Simulation summary

compound & symmetry & system & measured & functional & calculated band-gap energy [eV] \\
\hline
BaZnOS (barium zinc oxysulfide) & Pca2₁, #29 & - & BaZnOS (Cmcm): band gap 3.9 eV (powder, diffuse reflectance) & hybrid DFT (HSE06) & 3.06 \\
Lu₆TeO₁₂ & R-3, #148 & - & - & HSE12 & 5.13 \\
Ge₃SeTe₂ & Pmmn, #59 & +2.4% uniaxial deformation along [100] & - & DFT (r2SCAN) & 0.33 \\
cerium nickel arsenide (CeNiAs₂) & I4/mmm, #139 & - & - & hybrid DFT (HSE06) & 0.00 \\